First-principles data

Calculations on Cl₂INa (R-3m, rhombohedral) with r2SCAN + spin-orbit coupling yield a valence-band spin-splitting energy of 0.00 meV, a valence-band spin-splitting coefficient α of 0.00 eV Å, an energy separation of the spin-split conduction bands of 0.00 meV and a k-linear conduction-band spin-splitting coefficient of 0.00 eV Å.
Calculations on O₆TeTlV (P312, trigonal) with HSE06 yield a calculated Eg^dir of 1.26 eV, a calculated SOC-corrected band gap of 1.25 eV and a calculated smallest same-k valence-to-conduction gap with SOC of 1.25 eV.
Calculations on Sr3Lu4O9 (R32) with MACE-MPA-0+D3(BJ) (machine-learned potential) yield a minimum optical phonon frequency ω_min at the Γ point (imaginary modes negative) of -42.07 1/cm.
With r2SCAN, we obtain for Al₅Ca₂Ga₂ (P4/mmm, tetragonal) a bare intraband plasma frequency ħω_p of 5.36 eV, a minimum unscreened plasma energy over polarizations of 4.16 eV, a ħω of the lowest plasmon of 13.92 eV, a plasmonic quality factor −ε1/ε2 at 633 nm of 0.10, an αs (opaque sample) of 33 % and a light transmittance τv of a 10 nm layer of 11 %.
Calculations on Al2VO5 (C2/c) with r2SCAN yield a highest magnetic moment on any atom of 0.78 μB, a magnetization of 0.00 T and an energy of the lowest non-ferromagnetic order relative to the ferromagnetic state of -3 meV per magnetic atom.
Calculations on Ba3LuCrS6 (R-3c) with r2SCAN+rVV10 yield a Neel temperature of 14 K, a magnetic transition temperature (MFA) of 28 K, a paramagnetic Curie–Weiss temperature of -28 K, an energy width of the spin-wave spectrum of 4.8 meV, a maximum magnon velocity of 4.4 km s⁻¹ and a lowest magnon velocity of 1.5 km s⁻¹.
Calculations on Cd₂Se₃Sn₂Te (Pm, monoclinic) (at the lattice parameters of Zn₂Cd₂Se₃Te) with SevenNet-l3i5 (machine-learned potential) yield a minimum optical phonon frequency ω_min at the Γ point (imaginary modes negative) of 11.49 1/cm.
With r2SCAN, we obtain for the (0001) surface of Ti3N (P6322) (ending in half a plane of N over 3 Ti) a surface relaxation Δz of the outer N atoms (relative to the slab center, outward positive) of -0.29 Å.
With r2SCAN, we obtain for Nd₂O₅Si (P2₁/c, monoclinic) (300 K) an a-axis lattice thermal conductivity of 3.3 W/mK, a lattice thermal conductivity along the b axis of 2.8 W/mK and a lattice part of the thermal conductivity along c of 3.8 W/mK. Measurements on it find a thermal conductivity of 2.26 W/(m K) (polycrystal, 295 K, hot disk).
With HSE06 + spin-orbit coupling, we obtain for p-type carriers in Al₄O₇Zn (C2/c, monoclinic) (remark: The holes are so heavy that they may hop rather than move in bands, which the calculation assumes) a Seebeck coefficient α for a doping density of 1e+18/cm³ at 900 K of 855 uV/K, a Seebeck coefficient α for a doping density of 1e+19/cm³ at 900 K of 657 uV/K and a Seebeck coefficient α for a doping density of 1e+20/cm³ at 900 K of 458 uV/K.
With r2SCAN+U+rVV10 shifted to the HSE06 gap, we obtain for F₄NiSn (C2, monoclinic) a refractive index at 589 nm normal to the bc plane of 1.77, a refractive index for 589 nm light polarised parallel to the c-axis of 1.83 and a refractive index along the b axis at 589 nm of 1.95.
With r2SCAN+rVV10, we obtain for AgFeSb₆ (C2/m, monoclinic) a magnetization of 0.039 T and a spin polarization at the Fermi level of 19 %.